[measured] LuCu4Au (F-43m, Z = 4, polycrystal, 295 K, powder X-ray diffraction): unit cell volume = 350.6 Å³
[measured] TlCl (CsCl type, Pm-3m, 2 atoms per cell, X-ray diffraction): unit cell volume = 57.07 Å³
[measured] Cs2TlMoF6 (Fm-3m, Z = 4, diffraction): unit cell volume = 828.7 Å³
[measured] Cr3Ru (Cr3Si type, Pm-3n, 8 atoms per cell, cast): unit cell volume = 102.7 Å³
[measured] TmH2ClO2 (Pnma, Z = 4, single crystal, 140 K, single-crystal X-ray diffraction): unit cell volume = 277.7 Å³
[measured] Hg2I2 (D3_1 type, I4/mmm, Z = 2): unit cell volume = 282.9 Å³
[measured] CeSnPd (Pnma, Z = 4, diffraction): unit cell volume = 283.3 Å³
[measured] Y3Al5O12 (cubic, Ia-3d, 160 atoms per cell): unit cell volume = 1728 Å³
[measured] LaFeAsO (tetragonal ZrCuSiAs-type, P4/nmm, Z = 2, powder diffraction): unit cell volume = 142.2 Å³
[measured] Tl5Te3 (tetragonal, I4/mcm, Z = 4, 298 K): unit cell volume = 1005 Å³
[measured] ThP (Fm-3m, Z = 4, diffraction): unit cell volume = 198.4 Å³
[measured] N3H13Zn2C6P2O11 (P-1, Z = 2, 293 K, diffraction): unit cell volume = 733.7 Å³